Computed values

[PET-OMat-S+D3(BJ) (machine-learned potential)] trigonal ordered In0.5Ga0.5Se (P3m1), atomically thin sheet, 2-layer: energy of cleavage = 0.32 J/m^2
[r2SCAN meta-GGA] triclinic Rb1 Se6 Sn2 Tl1 (P1): mean atomic volume = 33.1 Å3/atom
[GGA-PBEsol] trigonal ordered In0.5Al0.5Sb (P3m1): minimum optical phonon frequency ω_min at the Γ point (imaginary modes negative) = 34.78 cm⁻¹, average lattice thermal conductivity at 300 K = 11.61 W/m·K, in-plane (⊥ c) lattice thermal conductivity at 300 K = 12.92 W/m·K, lattice thermal conductivity in the c direction at 300 K = 9.008 W/m·K, κl,avg (300 K, no isotope scattering) = 11.70 W/m·K
[r2SCAN meta-GGA] orthorhombic Ag1 F2 (Cmce): max. atomic moment = 0.48 Bohr magnetons, magnetization = 0.00 T; vs experiment: Ag1 F2 (orthorhombic, Pbca): ordered moment = 0.66 μB (for Ag, 4.2 K)
[GGA-PBEsol] cubic Mg2 Si1 (Fm-3m), -2.25% equibiaxial strain in (001): minimum optical phonon frequency ω_min at the Γ point (imaginary modes negative) = 254.0 cm⁻¹
[GGA-PBEsol] body-centered cubic Ba: density of electronic states g(E) within roughly 0.4 eV on either side of the Fermi level = 1.402 states/eV per atom, GH = 6.32 GPa, modulus of elasticity (Hill average) = 15.44 GPa, stiffness matrix element C11 = 12.74 GPa, stiffness matrix element C12 = 7.50 GPa, stiffness matrix element C44 = 11.23 GPa; vs experiment: shear modulus = 4.8 GPa (bcc (A2), 298 K), Young's modulus = 12.4 GPa (bcc), C11 = 12.6 GPa (single crystal), C12 = 8 GPa (single crystal), C44 = 9.5 GPa (single crystal)
[Stillinger-Weber (force field)] sphalerite-type CdTe, +0.75% equibiaxial strain in (111): mean atomic volume = 34.8 Å3/atom; vs experiment: unstrained CdTe (F-43m): volume = 34.01 Å³/atom (diffraction)
[HSE06 hybrid DFT] hexagonal In2 P2 Sr1 (P6_3/mmc): mean atomic volume = 26.3 Å3/atom; vs experiment: volume = 25.86 Å³/atom (90 K, diffraction)
[PET-OMAD-S (machine-learned potential)] hexagonal Al1 B2 (P6/mmm): B0 = 185 GPa; vs experiment: bulk modulus = 170 GPa
[PBE+D3] InGa2AlAs4 (P-4m2): harmonic mean of the directional hole effective masses = 0.068 mₑ
[GGA-PBE] hexagonal B1 I1 O1 (P6_3/m): density ρ = 2.60 g cm⁻³, energy relative to the most stable decomposition products = 13 meV/atom, cohesive energy of the solid = 4.89 eV per atom
[r2SCAN meta-GGA] LiPtSb (F-43m): density ρ = 9.30 g cm⁻³, cohesive energy of the solid = 3.93 eV per atom, density of states at the Fermi energy = 0.45 per eV per atom
[GGA-PBE] CuAu-ordered Ga0.5Al0.5N (P-4m2), +1.6% equibiaxial strain in (001): harmonic mean of the directional hole effective masses = 0.531 mₑ
[r2SCAN+rVV10] orthorhombic La1 O1 S2 Ti1 (Pnma): net magnetization = 0.00 μB per atom
[GGA-PBE] ScAuGe (P63mc), -4.5% biaxial strain in the (0001) plane: mean atomic volume = 18.1 Å3/atom; vs experiment: unstrained ScAuGe (P63mc): volume = 18.34 Å³/atom (diffraction)
[HSE06 hybrid DFT] cubic Mg1 O4 Tl2 (Fd-3m): calculated direct band gap = 1.70 eV
[AM05] hcp Y: minimum optical phonon frequency ω_min at the Γ point (imaginary modes negative) = 88.52 cm⁻¹
[r2SCAN meta-GGA] orthorhombic K1 Li1 O1 (Cmce): density ρ = 2.17 g cm⁻³, energy relative to the most stable decomposition products = 204 meV/atom, cohesive energy of the solid = 3.13 eV per atom
[HSE06 hybrid DFT] tetragonal Be1 O4 S1 (I-4): calculated VBM–CBM gap = 9.04 eV
[GGA-PBE] cubic Lu1 Pt1 (Pm-3m): net magnetization = 0.00 μB per atom
[HSE06 hybrid DFT] wurtzite AlN, +3% [11-20] uniaxial strain: calculated Eg (direct) = 5.305 eV; vs experiment: unstrained AlN (wurtzite, P63mc): band gap = 6.2 eV (300 K, direct)
[GGA-PBEsol] cubic Laves phase SrPd2 (Fd-3m): λep = 0.152, electron mean free path at 300 K = 11.06 nm
[r2SCAN, from the optical spectrum] CaPdZn (Pnma): intraband plasma energy ħω_p = 4.91 eV
[PET-MAD-S 1.6 (machine-learned potential)] CdSe (Fm-3m): mean atomic volume = 22.9 Å3/atom; vs experiment: CdSe (P63mc): volume = 28.05 Å³/atom (diffraction)
[GGA-PBEsol] rhombohedral C1 Y2 (R-3m), +3% equibiaxial strain in (0001): product of resistivity and electron mean free path in the ab plane = 15.02 10⁻¹⁶ Ω m², c-axis resistivity scaling figure of merit (ρ0λ) = 40.06 10⁻¹⁶ Ω m², strain energy = 22.97 meV/atom, average in-plane stress (tensile positive) = 5.138 GPa
[GGA-PBE] hexagonal As1 La1 Zn1 (P6_3/mmc): mean atomic volume = 22.8 Å3/atom
[r2SCAN meta-GGA] hexagonal Cs1 Lu1 Te2 (P6_3/mmc): E_f = -1.55 eV per atom
[GGA-PBE] WP (I41md) (remark: without LO-TO splitting): top zone-centre optical mode = 440 cm⁻¹
[GGA-PBEsol] trigonal Be1 S3 Zn2 (P3m1), +2% equibiaxial strain in (10-10) (remark: without LO-TO splitting): top zone-centre optical mode = 564 cm⁻¹
[r2SCAN meta-GGA] hexagonal C1 Sb3 Zr5 (P6_3/mcm): calculated VBM–CBM gap = 0.00 eV
[r2SCAN+U] TiSnF6 (R-3): density ρ = 3.69 g cm⁻³
[GGA-PBE] TiVGa (Cmcm): E_f = -0.28 eV per atom